Calculated properties

DFT (r2SCAN) predicts that CoK2FrO2 (space group I4/mmm) has an average volume per atom of 23 A^3/atom.
HISS predicts that PtNb (space group P2/m) has an average volume per atom of 16 A^3/atom.
r2SCAN+U+rVV10 gives MnCu2NaBr6 (space group C2/c) an average volume per atom of 26 A^3/atom.
DFT (r2SCAN) gives Al4GaP5 (space group I-4) (-1.6% biaxial strain in the (001) plane) an average volume per atom of 20 A^3/atom.
PET-MAD-S 1.6 (machine-learned potential) predicts that InPd2F8 (space group C2/m) (+1% uniaxial strain along [010]) has an average volume per atom of 14 A^3/atom.
When ZnSiO3 (C2/c) is measured, the volume is 11.05 Å³/atom (diffraction). DFT (PBEsol) gives ZnSiO3 (space group R3c) an average volume per atom of 8 A^3/atom.
SevenNet-l3i5 (machine-learned potential) predicts that Pt2PbSrBa2O6 (space group Cm) (-0.8% biaxial strain in the (010) plane) has an average volume per atom of 17 A^3/atom.
DFT (r2SCAN) predicts that Bi3HfHgLa (space group P21/m) has an average volume per atom of 29 A^3/atom.
MACE-MPA-0 (machine-learned potential) gives Ag2Ni8Fe (space group C2/m) an average volume per atom of 12 A^3/atom.
DFT (r2SCAN) predicts that Ba4CuNb3O12 (space group Im-3m) has an average volume per atom of 14 A^3/atom.
DFT (r2SCAN) predicts that Cm3Si6N11 (space group P4bm) has an average volume per atom of 12 A^3/atom.
DFT (PBEsol) gives V3Mn4Si (space group Pmmm) an average volume per atom of 11 A^3/atom.
MACE-MPA-0 (machine-learned potential) predicts that Ga4BP4Sb (space group R3m) has an average volume per atom of 20 A^3/atom.
DFT (r2SCAN) gives BaZn2GaAl (space group I4mm) an average volume per atom of 22 A^3/atom.
Experimentally, Lu2Ge2O7 (P41212) has a volume of 12.43 Å³/atom (diffraction). DFT (r2SCAN) gives Lu2Ge2O7 (space group P-1) an average volume per atom of 12 A^3/atom.
DFT (PBEsol) gives Cu2SiSe3 (space group Cc) (+0.75% biaxial strain in the (010) plane) an average volume per atom of 21 A^3/atom.
DFT (r2SCAN) predicts that ZrAlLaO5 (space group P-1) has an average volume per atom of 12 A^3/atom.
DFT (r2SCAN) gives Li2NbVS4 (space group P-6m2) an average volume per atom of 15 A^3/atom.
As measured, Nb3O7Cl (Pnma) has a volume of 14.79 Å³/atom (293 K, diffraction). DFT (r2SCAN) gives Nb3O7Cl (space group Pnma) an average volume per atom of 15 A^3/atom.
DFT (r2SCAN) predicts that Sn2Rh3Sc2 (space group R3m) has an average volume per atom of 18 A^3/atom.
r2SCAN+rVV10 gives C11H14O8 (space group P21) an average volume per atom of 9 A^3/atom.
DFT (r2SCAN) gives CaZnS2O8 (space group P-3) an average volume per atom of 12 A^3/atom.
DFT (r2SCAN) predicts that Al6PtRh5 (space group Cmmm) has an average volume per atom of 13 A^3/atom.
DFT (r2SCAN) gives ZrCu2Na2O4 (space group C2/m) an average volume per atom of 13 A^3/atom.
DFT (PBEsol) predicts that HgMgTe2 (space group P3m1) has an average volume per atom of 34 A^3/atom.
DFT (r2SCAN) predicts that HfTi2Ag2NiAl3 (space group Amm2) has an average volume per atom of 16 A^3/atom.
PET-MAD-S 1.6 (machine-learned potential) gives Zn3La2Ba (space group P4/mmm) an average volume per atom of 28 A^3/atom.
In the lab, K2Cr4O13 (Pc) shows a volume of 15.71 Å³/atom (173 K, diffraction). r2SCAN+U gives K2Cr4O13 (space group Pc) an average volume per atom of 16 A^3/atom.
r2SCAN+D3(BJ)-ATM predicts that Ti3HfO8 (space group Immm) (+1.6% uniaxial strain along [100]) has an average volume per atom of 11 A^3/atom.
DFT (PBEsol) predicts that Hf3Nb3Pt2 (space group Pmm2) has an average volume per atom of 18 A^3/atom.
hybrid DFT (HSE06) gives SnPbSeTe (space group Pmm2) an average volume per atom of 32 A^3/atom.
Experimentally, unstrained NbS (P63/mmc) has a volume of 15.42 Å³/atom (diffraction). DFT-LDA gives NiAs-type NbS (space group P63/mmc) (+1% uniaxial strain along [1-100]) an average volume per atom of 15 A^3/atom.